## ZnAlPSe [R3m], +2.4% biaxial strain in the (0001) plane
PBEsol results
lowest optical phonon at the zone centre (negative if imaginary): 77.47 cm⁻¹

## AlNbO₄ [Pnc2]
PBEsol results
lowest optical phonon at the zone centre (negative if imaginary): 144.1 cm⁻¹
mean electronic relative permittivity: 5.118
mean lattice thermal conductivity at 300 K: 6.158 W/(m K)
mean lattice thermal conductivity at 300 K with a single isotope of each element: 6.160 W/(m K)
long-wavelength refractive index (mean over directions): 2.262
measured: AlNbO4 (C2/m): thermal conductivity 2 W/(m K) (polycrystal, 90.6% dense, 298 K, laser flash with DSC heat capacity)

## Hf₅Si [R32], on the lattice of Ti5Si
r2SCAN results
lowest optical phonon at the zone centre (negative if imaginary): 84.85 cm⁻¹

## Mg2Cd4S5Se [Pmm2]
MACE-MPA-0 (machine-learned potential) results
lowest optical phonon at the zone centre (negative if imaginary): 32.93 cm⁻¹

## Ga₃AlAs₃N [Pmm2]
PET-OMat-S (machine-learned potential) results
lowest optical phonon at the zone centre (negative if imaginary): 61.60 cm⁻¹

## CaLa₂Te₃ [P3̄m1]
AM05 results
lowest optical phonon at the zone centre (negative if imaginary): 75.41 cm⁻¹

## In₃Ga₅N₇Sb [Pm]
PET-OMat-S (machine-learned potential) results
lowest optical phonon at the zone centre (negative if imaginary): 22.31 cm⁻¹

## Sc₃Zn [I4/mmm]
PBEsol results
lowest optical phonon at the zone centre (negative if imaginary): 74.69 cm⁻¹

## Mn2FeNi [Pmm2], at 4 GPa
HSE06 results
lowest optical phonon at the zone centre (negative if imaginary): 149.9 cm⁻¹

## Sn₃Ge₂SiN₈ [R3m], at 6 GPa
r2SCAN results
lowest optical phonon at the zone centre (negative if imaginary): 98.15 cm⁻¹
mean lattice thermal conductivity at 300 K: 26.24 W/(m K)
lattice thermal conductivity across the c axis at 300 K: 24.63 W/(m K)
lattice thermal conductivity along the c axis at 300 K: 29.47 W/(m K)
mean lattice thermal conductivity at 300 K with a single isotope of each element: 27.41 W/(m K)

## MnFe₂Pt₃ [P4/mmm]
r2SCAN results
remark: not the ground state
lowest optical phonon at the zone centre (negative if imaginary): 68.29 cm⁻¹

## Mn₃ZnC [Pm3̄m], -2.4% biaxial strain in the (110) plane
PBEsol results
lowest optical phonon at the zone centre (negative if imaginary): 168.5 cm⁻¹

## Mg₂HgZn₅Te₈ [P3m1]
PET-OMat-S+D3(BJ) (machine-learned potential) results
lowest optical phonon at the zone centre (negative if imaginary): 13.96 cm⁻¹

## Hf₂N₂S [Immm]
r2SCAN results
lowest optical phonon at the zone centre (negative if imaginary): 103.7 cm⁻¹

## RhBO₃ [R3̄c]
PET-OMat-S (machine-learned potential) results
lowest optical phonon at the zone centre (negative if imaginary): 250.3 cm⁻¹

## MoCu3Al2 [P4/mmm]
PET-OMat-S (machine-learned potential) results
lowest optical phonon at the zone centre (negative if imaginary): 107.0 cm⁻¹

## Nb₄B₂TiSe [P6̄m2]
MACE-MPA-0 (machine-learned potential) results
lowest optical phonon at the zone centre (negative if imaginary): 49.19 cm⁻¹

## Y₂ScInN₄ [P4/mmm], -1% biaxial strain in the (001) plane
PET-MAD-S 1.6 (machine-learned potential) results
lowest optical phonon at the zone centre (negative if imaginary): -119.8 cm⁻¹

## ordered Ge₀.₂₅Si₀.₇₅ [I4̄2d], -3% uniaxial strain along [100]
r2SCAN results
lowest optical phonon at the zone centre (negative if imaginary): 121.3 cm⁻¹

## In₂GaAl₂N₅ [R3m]
PET-MAD-S 1.6 (machine-learned potential) results
lowest optical phonon at the zone centre (negative if imaginary): 61.87 cm⁻¹
mean lattice thermal conductivity at 300 K: 61.68 W/(m K)
lattice thermal conductivity across the c axis at 300 K: 79.07 W/(m K)
mean lattice thermal conductivity at 300 K with a single isotope of each element: 63.62 W/(m K)

## TiRhPt [P6₃/mmc]
PET-MAD-S 1.6 (machine-learned potential) results
lowest optical phonon at the zone centre (negative if imaginary): 72.65 cm⁻¹

## CsRb2MgBr5 [Immm]
PET-MAD-S 1.6+D3(BJ) (machine-learned potential) results
lowest optical phonon at the zone centre (negative if imaginary): 35.96 cm⁻¹

## In3Ga2P5 [I-4m2]
r2SCAN results
lowest optical phonon at the zone centre (negative if imaginary): 58.50 cm⁻¹
mean lattice thermal conductivity at 300 K: 42.03 W/(m K)
lattice thermal conductivity across the c axis at 300 K: 47.76 W/(m K)
mean lattice thermal conductivity at 300 K with a single isotope of each element: 43.08 W/(m K)

## RuCuAl [P4/nmm]
PBEsol results
lowest optical phonon at the zone centre (negative if imaginary): 126.0 cm⁻¹